We ran PBEsol ΔSCF, scaled to measurement on Lu<sub>2</sub>Zr<sub>2</sub>O<sub>7</sub> (No. 12) and found that its estimated E<sub>abs</sub> (Ce³⁺, lowest 4f→5d) is 3.34 eV.